Calculated properties

1. Ga3AlAsBi3 [Pmm2]: DFT (PBEsol) bulk modulus 47 GPa
2. Be₂Sn₂P₃Bi [C2, No. 5]: DFT (PBEsol) bulk modulus 68 GPa
3. TbB₄ [P4/mbm, No. 127]: BEEF-vdW bulk modulus 182 GPa [experiment: bulk modulus 176.1 GPa (powder, 295 K, diamond-cell XRD to 10 GPa)]
4. Co₃Se₄O₁₀Cl₂ [C2/m, No. 12]: r2SCAN+U bulk modulus 43 GPa
5. TiTa₂Nb₂ [C2/m, No. 12]: DFT (r2SCAN) bulk modulus 171 GPa
6. CaMgAuIn [Amm2, No. 38]: DFT (r2SCAN) bulk modulus 56 GPa
7. ZrB [Pnma, No. 62]: DFT (r2SCAN) bulk modulus 177 GPa
8. HfMo₅ [P4/mmm, No. 123]: PET-OMat-S (machine-learned potential) bulk modulus 215 GPa
9. Cs2PtH6 [Fm-3m]: DFT (r2SCAN) bulk modulus 14 GPa
10. Hg4STe3 [Pmm2]: DFT (PBEsol) bulk modulus 45 GPa
11. Gd₃ScO [Pm3̄m, No. 221]: DFT (r2SCAN) bulk modulus 64 GPa
12. Y2Ta3Ge4 [Pnma]: DFT (r2SCAN) bulk modulus 143 GPa